Tables give the first electron affinity of antimony as 1.05 eV. The measured first electron affinity of lanthanum is 0.56 eV. The first electron affinity of neon is not positive, as its atom forms no stable anion. The measured first electron affinity of chromium is 0.68 eV. Molybdenum's first electron affinity is 0.75 eV. In the gas phase, sodium has a first electron affinity of 0.55 eV as a free atom. Mercury has no positive first electron affinity: its atomic anion is unbound. The first electron affinity of the rhenium atom is 0.060 eV. Lead has a first electron affinity of 0.36 eV. The measured first electron affinity of zirconium is 0.43 eV.